First-principles data

Calculations on CuAu-ordered AlAs<sub>2</sub>Ga (space group P-4m2, tetragonal) (ε_[001] = +1.6%, uniaxial) with CHGNet 0.3.0 (machine-learned potential) yield an average volume per atom of 23.7 A^3/atom.
Experiment gives Cs2Te (Pnma) a band gap of 3.3 eV. Calculations on orthorhombic Cs<sub>2</sub>Te (space group Pnma, orthorhombic) with DFT-HSE06 yield a theoretical E<sub>gap</sub> of 2.56 eV.
Calculations on ZnHgSSe (space group R3m) (+0.5% biaxial strain in the (0001) plane) with DFT-PBEsol yield a strain-induced change in total energy of 0.261 meV atom⁻¹ and an average in-plane normal stress (+ tensile, − compressive) of 0.525 GPa.
With HSE06 defect energies in mass action, we obtain for Ga-doped 4H-SiC (10^17.4 cm⁻³) grown at 1400 °C with an anion share of 1 (remark: an upper limit) a log₁₀ of the concentration of compensating charges in cm⁻³ of 12.
Calculations on orthorhombic Cu<sub>3</sub>Pt (space group Pmmm, orthorhombic) with DFT-PBE yield a DOS within ~0.2 eV of E<sub>F</sub> of 0.349 states/eV per atom and a ⟨v<sub>F</sub>⟩ of 6.754 10⁵ m/s.
Calculations on hexagonal PtSn with DFT-r2SCAN yield a basal-plane ρ<sub>e</sub>-ph at 300 K of 6.164 uOhm cm, a c-axis electron-phonon resistivity at 300 K of 14.16 uOhm cm, a total EPC strength λ of 0.364 and a conduction-electron mean free path at 300 K of 14.39 nm.
Calculations on tetragonal CoCuMoRh (space group I-4m2, tetragonal) with PET-OMat-S (machine-learned potential) yield an average volume per atom of 12.9 A^3/atom.
With DFT-PBE, we obtain for AlCTi<sub>2</sub> MAX phase ((0001) plane strained biaxially by -2%) a DOS within ~0.2 eV of E<sub>F</sub> of 0.369 states/eV per atom.
With DFT-HSE06, we obtain for tetragonal AgF<sub>4</sub>Na (space group I4/mcm, tetragonal) a theoretical E<sub>gap</sub> of 3.45 eV.
Calculations on monoclinic Ir<sub>2</sub>W (space group Cm, monoclinic) with DFT (LDA) yield an average volume per atom of 14.2 A^3/atom.
In the lab, LaNbO4 (C2/c) shows a highest zone-centre phonon of 803.4 cm⁻¹ (monoclinic fergusonite, powder, 300 K, Raman spectroscopy). With DFT-PBEsol, we obtain for fergusonite LaNbO<sub>4</sub> (space group C2/c, monoclinic) (remark: without LO-TO splitting) a highest phonon wavenumber at q = 0 (without LO–TO splitting) of 785 cm^-1.
Calculations on cubic Ba<sub>2</sub>MoO<sub>6</sub>W (space group Fm-3m, cubic) with DFT-r2SCAN yield a formation enthalpy of -2.66 eV per atom.
With DFT-r2SCAN, we obtain for hexagonal Br<sub>2</sub>Cu<sub>2</sub>KSr<sub>2</sub> (space group P-6m2, hexagonal) an average volume per atom of 29.2 A^3/atom.
With DFT (LDA), we obtain for AlB2-type YB2 (space group P6/mmm) a θ<sub>D</sub> from elastic constants of 813.0 K.
Calculations on cubic AlBeCu<sub>2</sub> (space group Fm-3m, cubic) with DFT-r2SCAN yield a theoretical E<sub>gap</sub> of 0.00 eV.
With WC, we obtain for cubic Al<sub>4</sub>AsP<sub>3</sub> (space group P-43m, cubic) a hole conductivity effective mass (directional harmonic mean) of 0.309 mₑ.
When NbNi2Al (Fm-3m) is measured, the Debye temperature is 280 K (calorimetric, low-temperature specific heat). With DFT-PBEsol, we obtain for NbNi2Al (space group Fm-3m) a C44 of 88.01 GPa, a Poisson's ratio (Hill) of 0.369, a polycrystalline longitudinal sound velocity of 6.023 km/s, a transverse sound velocity v<sub>t</sub> of the polycrystalline aggregate of 2.740 km/s and a θ<sub>D</sub> from elastic constants of 391.1 K.
Calculations on tetragonal TaW<sub>2</sub> (space group I4/mmm, tetragonal) with DFT (LDA) yield a DOS within ~0.2 eV of E<sub>F</sub> of 0.360 states/eV per atom, a ⟨v<sub>F</sub>⟩ of 8.815 10⁵ m/s, a direction-averaged ω<sub>p</sub> of 7.202 eV, a bare in-plane plasma frequency ω<sub>p</sub>,ab of 7.390 eV, an unscreened plasma frequency along c of 6.811 eV and an orientationally averaged ρλ figure of merit of 9.266 10⁻¹⁶ Ω m².
With DFT-r2SCAN, we obtain for BaPtP (space group P213) a solar absorptivity of a planar surface of 58 %, a −Re(ε)/Im(ε) at a wavelength of 633 nm of 0.00, a power reflection coefficient at 633 nm of 37 %, a luminous transmittance in daylight (10 nm film) of 33 % and an absolute reflectance anisotropy between polarizations at 633 nm of 0 points.
Calculations on K2NbO3(OH) (space group Pm) with at 0 K, r2SCAN yield a maximum r<sub>ij</sub>^S of 78.55 pm/V, a n³r^S in the optimum orientation of 611.1 pm/V and a maximum clamped n³r/ε (ε along the applied field) of 14.02 pm/V.
With DFT-PBEsol, we obtain for tetragonal AlInP<sub>2</sub> (space group P-4m2, tetragonal) ((100) plane strained biaxially by +0.8%) a c of 5.711 Å, a density of 3.679 g/cm³, an average nearest-neighbor distance ⟨d<sub>NN</sub>⟩ of 2.427 Å, a shortest P nearest-neighbour distance of 2.388 Å, a distance from P to its farthest first-shell neighbor of 2.540 Å and an ε<sub>⊥</sub> (normal to the (100) plane) of -0.537 %.
Calculations on monoclinic C<sub>2</sub>CaLiN (space group C2/m, monoclinic) with DFT-r2SCAN yield a density of 2.06 g/cm³ and a crystal binding energy relative to isolated atoms of 5.17 eV per atom.
Calculations on the (100) surface plane of orthorhombic Cs<sub>2</sub>LiS<sub>4</sub>V (space group Fddd, orthorhombic) (4.4 Å thick film) with revPBE yield a surface electron affinity χ of 3.58 eV.
Calculations on tetragonal GeHZr<sub>2</sub> (space group I4/mcm, tetragonal) with DFT-r2SCAN yield a net magnetic moment μ of 0.00 Bohr magnetons per atom.